Calculated properties

r2SCAN run on MnTiN2 in P63mc finished: volume = 11 Å³ per atom
r²SCAN+rVV10 run on Mn2Ga2S5 in P-3m1, trigonal finished: volume = 20 Å³ per atom
r2SCAN run on IrPd7Pt4 in P-3m1, trigonal finished: volume = 15 Å³ per atom
MACE-MPA-0 (machine-learned potential) run on Co3InAl2 in P4/mmm finished: volume = 13 Å³ per atom
r2SCAN run on SrAlO2F in P1, triclinic finished: volume = 14 Å³ per atom
r²SCAN-L run on hcp Ga in P6_3/mmc, hexagonal finished: volume = 19 Å³ per atom [lab value: Ga (Cmcm): volume 18.63 Å³/atom (220 K, diffraction)]
r²SCAN+rVV10 run on C12H16MoO6S4 in P-1, triclinic finished: volume = 10 Å³ per atom
HSE06 run on TiGe3O8 in C222, orthorhombic finished: volume = 11 Å³ per atom